Computed values

Task: estimate the r2SCAN+U result for NaMn3(HPO4)2(PO4) (C2/c).
Answer: electrons per atom (filled shells, Mn 3d) 5.2, band centre from the valence band top (filled shells, Mn 3d) -2.40 eV, electrons per atom (filled shells, H 1s) 0.4, band centre from the valence band top (filled shells, H 1s) -9.33 eV, electrons per atom (filled shells, P 3p) 1.1 and band centre from the valence band top (filled shells, P 3p) -6.63 eV

Task: estimate the DFT (r2SCAN) result for intermetallic Sc2MgPd4In (P4/mmm).
Answer: quadrupole coupling size (Pd) 26.4 MHz, highest NQR line (Pd) 7.45 MHz, field gradient Vzz (In) 0.30 ×10²¹ V/m², field gradient's asymmetry (In) 0.00, quadrupole coupling size (In) 5.62 MHz and highest NQR line (In) 0.937 MHz

Task: estimate the r2SCAN+rVV10 result for K2Sc2SnS6 (C2/m) (at 600 K).
Answer: frequency below which heat is carried in 100 nm grains (50%) 59 cm-1 and frequency below which heat is carried in 100 nm grains (90%) 246 cm-1

Task: estimate the DFT (r2SCAN) result for intermetallic TiFeNi14 (P4/mmm).
Answer: magnetisation 0.76 T and spin polarisation at Fermi level -73 %

Task: estimate the HSE06 + spin-orbit coupling result for conduction-band electrons in wurtzite aluminium arsenide (P6_3mc).
Answer: Seebeck coefficient at 900 K (doping 1e+18 per cm³) -724 μV/K, Seebeck coefficient at 900 K (doping 1e+19 per cm³) -526 μV/K, Seebeck coefficient at 900 K (doping 1e+20 per cm³) -329 μV/K and Seebeck coefficient at 900 K (doping 1e+21 per cm³) -145 μV/K

Task: estimate the DFT (r2SCAN) result for Fe7Co24Sb (Pm-3m).
Answer: volume 11 Å³ per atom

Q: What does DD-r2SCANH give for oxygen (Cmcm) (pressure: 6 GPa)?
A: The theoretical smallest direct gap is 1.775 eV.

Q: What does r2SCAN shifted to the HSE06 gap give for Ti7Sn3O20 (titanium tin oxide) (Cmmm)?
A: The refractive index at long wavelengths is 2.28, the electronic permittivity is 5.18, the refractive index at 589 nm is 2.37, the birefringence at long wavelengths is 0.147, the birefringence at 589 nm is 0.154 and the Abbe number is 19.

Task: estimate the r2SCAN+rVV10 shifted to the HSE06 gap result for Rb3DyTm2Te6 (rubidium dysprosium thulium telluride) (C2/m).
Answer: refractive index at 589 nm (perpendicular to the ab plane) 2.56, refractive index at 589 nm (along a) 2.81 and refractive index at 589 nm (along b) 2.81

Q: What does r2SCAN+U give for Mg30NiNbO32 (magnesium nickel niobium oxide) (P4/mmm)?
A: The other spins edge below the valence band top is 3.61 eV and the other spins edge above the conduction band bottom is 0.74 eV.

Task: estimate the DFT (r2SCAN) result for CsCl-type MgY.
Answer: energy of formation -0.1 eV per atom
Experimentally, it has a formation enthalpy of -25.2 kJ/mol, or -0.1306 eV/atom (powder).

Task: estimate the optB86b-vdW result for face-centered cubic platinum (under biaxial strain of +1.5% in the (111) plane).
Answer: resistivity times mean free path, ρλ (in the basal plane) 3.864 10⁻¹⁶ Ω m², resistivity times mean free path, ρλ (along c) 3.240 10⁻¹⁶ Ω m², energy relative to the unstrained cell 6.071 meV/atom and mean in-plane stress, positive in tension 4.308 GPa

Task: estimate the DFT-PBEsol result for Ti3Nb3Ge4 (titanium niobium germanide) (Amm2).
Answer: density of states within about 0.4 eV of the Fermi level 0.455 states/eV per atom

Q: What does DFT-PBEsol give for InAl2GaBAs5 (Cm) (+2% biaxial strain in the (001) plane)?
A: The lowest optical phonon at the zone centre (negative if imaginary) is 52.05 cm⁻¹.

Task: estimate the DFT (r2SCAN) result for intermetallic Ga4Al2Bi (C2/m).
Answer: resistivity times mean free path along worst axis 11.4 ×10⁻¹⁶ Ω m²

Q: What does r2SCAN+rVV10 with HSE06 band edges give for an interstitial hydrogen atom (H(i)) in WMoTe2Se2 (P-6m2)?
A: The transition level above valence band (+1/0) is 1.02 eV and the transition level below conduction band (+1/0) is 0.03 eV.